With an estimate of Ce³⁺'s light (PBEsol ΔSCF and a learned potential's force constants), we obtain for NaY2Al3Hf2O12 (I41/acd, tetragonal) an estimated Stokes shift for trivalent cerium of 0.19 eV and an estimated FWHM of each of the two Ce³⁺ emission bands at 300 K of 185 meV. Calculations on KGd3O2NI3 (C2/m, monoclinic) (site: Gd3) with an estimate of Ce³⁺'s light (PBEsol ΔSCF and a learned potential's force constants) yield an estimated Stokes shift for trivalent cerium of 0.31 eV and an estimated FWHM of each of the two Ce³⁺ emission bands at 300 K of 242 meV. Calculations on SrCaBN2Cl (Pnma, orthorhombic) with an estimate of Ce³⁺'s light (r²SCAN+U ΔSCF and a learned potential's force constants) yield an estimated Stokes shift for trivalent cerium of 0.44 eV and an estimated FWHM of each of the two Ce³⁺ emission bands at 300 K of 273 meV.